Formula & Space group & Case & Theory & Result & measured \\
\hline
Ti₇N₈ & Fm3̄m & compare: mixture & PBE & PBE-optimized volume 9.98 Å³/atom; PBE formation energy -1.589 eV atom⁻¹ & - \\
ZnAl₂ & Pnma & compare: mixture & PBE & PBE-optimized volume 16.17 Å³/atom; PBE formation energy 0.030 eV atom⁻¹ & - \\
CsLa₂I₅ & I4/mcm & compare: mixture & PBE & PBE-optimized volume 42.77 Å³/atom; PBE formation energy -1.419 eV atom⁻¹ & - \\
YSn & Cmcm & compare: elements & PBE & PBE-optimized volume 27.72 Å³/atom; PBE formation energy -0.769 eV atom⁻¹ & - \\
Sc₃CNF₂ & P2₁/m & compare: mixture & PBE & PBE-optimized volume 13.28 Å³/atom; PBE formation energy -2.278 eV atom⁻¹ & - \\
Cu₂MgO₄ & Fd3̄m & compare: mixture & PBE & PBE-optimized volume 10.65 Å³/atom; PBE formation energy -0.999 eV atom⁻¹; maximum atomic magnetic moment (PBE) 0.94 Bohr magnetons & - \\
tetragonal MnCuAs & P4/nmm & compare: mixture & PBE & PBE-optimized volume 14.47 Å³/atom; PBE formation energy -0.048 eV atom⁻¹; maximum atomic magnetic moment (PBE) 3.27 Bohr magnetons & - \\
K4CrSe2Cl3 & R-3m & compare: mixture & PBE & PBE-optimized volume 27.83 Å³/atom; PBE formation energy -1.480 eV atom⁻¹; maximum atomic magnetic moment (PBE) 3.07 Bohr magnetons & - \\
LiH₆AsO₆ & R3 & compare: mixture & PBE & PBE-optimized volume 7.83 Å³/atom; PBE formation energy -1.172 eV atom⁻¹ & - \\
Na₂CrO₄ & Fd3̄m & compare: structure & PBE & PBE-optimized volume 12.95 Å³/atom; PBE formation energy -1.918 eV atom⁻¹ & Na2CrO4 (Cmcm): volume 13.84 Å³/atom (diffraction); Na2CrO4 (orthorhombic, Cmcm): formation enthalpy -1342 kJ/mol, or -1.987 eV/atom (298 K) \\